Calculated properties

- AlIn2YN4 (Pmm2, orthorhombic): PET-OMAD-S (machine-learned potential) G_VRH 46.47 GPa, E_VRH 125.0 GPa, maximum zone-centre vibrational frequency of the computational cell 665.9 cm^-1, Poisson's ratio ν_H in the Hill approximation 0.344, aggregate compressional wave velocity V_P 5.853 km s⁻¹, speed of sound (shear waves, polycrystal) 2.851 km s⁻¹
- C12H20O2 (P21, monoclinic): r²SCAN+rVV10 volume per atom 7.8 Å³/atom
- IrP2 (P21/c, monoclinic), Ge_P, Wyckoff position 4e at (0.34, 0.62, 0.13): r²SCAN with HSE06 band edges transition level ε(0/-) measured from the VBM 0.02 eV, transition level ε(0/-) measured down from the CBM 1.15 eV
- PdZr2N (R-3m, rhombohedral): DFT-PBEsol electrical resistivity at 300 K 77.1 uOhm cm
- orthorhombic PbCsBr3: r²SCAN+D4 calculated minimum direct energy gap 2.40 eV
- Pt32C (Pm-3m), no spin: DFT (r2SCAN) density 20.84 g/cm3, cohesive energy E_c 5.68 eV per atom, density of states at the Fermi energy 1.61 per eV per atom
- ScAlCr2S6 (R3): DFT (r2SCAN) magnetisation μ_0M 0.39 T
- Zn3HfPN5 (Cm): r²SCAN+rVV10 E_f -0.83 eV per atom
- Cr4Bi3YO12 (Pm, monoclinic): r²SCAN+U abs(m_spin) on Cr (SOC) 2.39 μB
- Zn2GaAl9 (P4/mmm): DFT (r2SCAN) Re(ε) at 633 nm -51, imaginary part of the dielectric function at 633 nm 43
- VScTe2O8 (P21/c, monoclinic), Te_V: r²SCAN+rVV10 with HSE06 band edges zero-phonon line for electron capture in charge state 0 2.18 eV, reorganization energy for electron capture by the q = 0 defect 1.37 eV, emission peak energy for radiative electron capture in charge state 0 0.82 eV, free-to-bound emission linewidth at 300 K (electron capture in charge state 0) 0.72 eV
- IrCrP (Pnma, orthorhombic): DFT (r2SCAN) density of states at the Fermi energy including spin-orbit interaction 0.05 per eV per atom, cohesive energy including spin-orbit coupling 4.98 eV per atom
- IrY3Si3 (C2/m, monoclinic): DFT (r2SCAN) abs. cross section per particle volume (small sphere in water, 400–700 nm) 13 μm²/μm³, abs. cross section per particle volume (small sphere in water, 700–1350 nm) 7.3 μm²/μm³
- Ga6CdZn2W3 (Fmmm, orthorhombic): r²SCAN+SOC near-Fermi-level density of states (DOS, window half-width ≈ 0.4 eV) 0.129 states/eV per atom
- Sn3MgSc2 (C2/c, monoclinic): DFT (r2SCAN) imaginary dielectric function ε_2 (interband only) at 3 eV 16, imaginary dielectric function ε_2 (interband only) at 5 eV 8.4
- N (P42/mnm), at 2 GPa: HSE06+D3 calculated direct band gap 8.942 eV, orientationally averaged effective hole mass (harmonic average) 3.756 mₑ [lab value: N2 (Pa-3): optical gap = 8.5 eV (film, 6 K, VUV absorption)]
- Rb3SbF6 (R3, rhombohedral): HSE06+BSE binding energy of the lowest zero-momentum exciton 1.857 eV, energy of the first bright exciton 4.047 eV, index of refraction at 589 nm (excitons included) 1.632
- CaSr4Te5 (I4/mmm, tetragonal): r²SCAN+rVV10 constant-volume specific heat (Cv, 298 K) 0.237 J/(g K)
- LaSc0.75Al0.25O3/CaZrO3 heterojunction grown on CaZrO3(001): a dielectric-dependent hybrid + spin-orbit coupling (remark: this method failed a lab check: barrier for electrons) conduction band offset (CaZrO3 relative to LaSc0.75Al0.25O3) -0.650 eV
- Al2Pb3F12 (P21/c, monoclinic): r²SCAN shifted to the HSE06 gap E_onset (direct absorption, α = 1/μm) 6.69 eV, calculated onset energy in excess of the band gap E_g 0.03 eV, E_onset (direct absorption, α = 10/μm) 6.89 eV, α_direct at λ = 589 nm 0.00 per μm, ideal solar cell efficiency for a 0.5 μm thick absorber with direct absorption only 0.0 %
- NbTi3C2N2 (R-3m, rhombohedral), at 12 GPa: DFT-PBEsol near-Fermi-level density of states (DOS, window half-width ≈ 0.2 eV) 0.346 states/eV per atom
- MnTl2Br5 (Cm, monoclinic): hybrid DFT (HSE06) max. abs. magnetic moment per Mn atom (within atomic spheres) 3.94 μB
- Ir4Rh4Fe (I4/mmm, tetragonal): DFT (r2SCAN) elastic modulus c11 561 GPa, elastic modulus c12 142 GPa, elastic modulus c13 217 GPa, elastic modulus c33 461 GPa, elastic modulus c44 212 GPa, elastic modulus c66 125 GPa
- GaAlIn2P3As (Cm, monoclinic): DFT (r2SCAN) lowest Γ-point phonon frequency excluding acoustic modes (imaginary reported as negative) 67.64 cm^-1, relative permittivity ε_r (electronic contribution, averaged over directions) 9.384, long-wavelength index of refraction (isotropic average) 3.063